First-principles data

Crystal; Space group; Case; Functional; Remark; Result; experimental value
hexagonal Li₂CdB₂; No. 187; -; r2SCAN; -; "theoretical density 3.78 g/cm3; energy relative to competing phases 59 meV per atom; atomisation energy per atom 3.52 eV per atom; total DOS at the Fermi energy 0.19 per eV per atom"; -
monoclinic CrGeO₃(OH); No. 6; -; r²SCAN+U; -; atomic volume 9 A^3/atom; -
BN; P-6m2; -3% biaxial strain in the (0001) plane, other dimensions held; LDA; -; "total energy per atom referenced to zero strain 59.82 meV per atom; average in-plane stress (σ_xx + σ_yy)/2 (tensile > 0) -39.55 GPa"; -
CsCd4As2I3; C2; -; r²SCAN+rVV10; -; E_form -0.6 eV per atom; -
hexagonal BaC₈; No. 191; -; r2SCAN; -; "theoretical density 3.44 g/cm3; atomisation energy per atom 7.10 eV per atom; total DOS at the Fermi energy 0.212 per eV per atom"; -
orthorhombic BaPdS₂; No. 63; temperature: 300; PET-OMAD, anharmonic (SCPH), on a structure that the potential relaxed and DFT didn't; -; "static frequency of the softest supercell mode at room temperature from SCPH with an MLIP 24 1/cm; SCPH static frequency of the lowest cell-doubling phonon at room temperature with an MLIP 32 1/cm; static SCPH frequency of the lowest zone-center optical mode (when polar) at room temperature using an MLIP 52 1/cm; anharmonicity metric σ_A (MLFF-based SCPH, T = 300 K) 0.24; vibrational contribution to the free energy at room temperature by SCPH with a machine-learned force field (MLFF) -27.9 meV per atom; lowest temperature of dynamical stability from SCPH with an MLIP 0.0 K"; -
cubic niobium(II) oxide; No. 221; -; LDA; -; atomic volume 12 A^3/atom; volume = 12.44 Å³/atom (diffraction)
TaGa3; I4/mmm; -; vdW-DF2; -; mean density of states in a window of roughly ±0.2 eV centred on E_F 0.201 states/eV per atom; -
cubic Y₂ZnHg; No. 225; -; PBEsol; -; "theoretical density 7.873 g/cm3; mean nearest-neighbour distance 3.121 angstrom; lattice parameter a 7.207 angstrom; average distance from Zn to its 8 nearest neighbors 3.121 angstrom; average distance from Hg to its 8 nearest neighbors 3.121 angstrom"; -
Ga₆TeS₅; -; sheet; HSE06@PBE; doubtful; conduction band minimum below the vacuum level 3.7 eV; -
zincblende cadmium(II) telluride; No. 216; +2.4% biaxial strain in the (001) plane; PBEsol on HSE06 bands with spin–orbit coupling; -; "direction-averaged μ_e at room temperature 1293 cm² V⁻¹ s⁻¹; directionally averaged electron mobility in the plane of the applied strain at room temperature 1283 cm² V⁻¹ s⁻¹; out-of-plane component of the electron mobility μ_n under in-plane strain (300 K) 1313 cm² V⁻¹ s⁻¹; hole mobility μ_h at room temperature (averaged over directions) 149.9 cm² V⁻¹ s⁻¹; 300 K average hole mobility in the plane of the applied strain 121.1 cm² V⁻¹ s⁻¹; 300 K hole mobility in the direction normal to the strained plane 207.4 cm² V⁻¹ s⁻¹"; unstrained CdTe (F-43m): electron mobility = 1050 cm²/(V s) (295 K), hole mobility = 104 cm²/(V s) (300 K)
PrReOsB2; Fdd2; -; r2SCAN; 4f moments left out; magnetic moment per atom 0.0 μB per atom; -